Reported measurements

C8H7CoN3OS2 (P-1, 44 atoms per cell, 298 K, diffraction) | measured | unit cell volume 558.5 Å³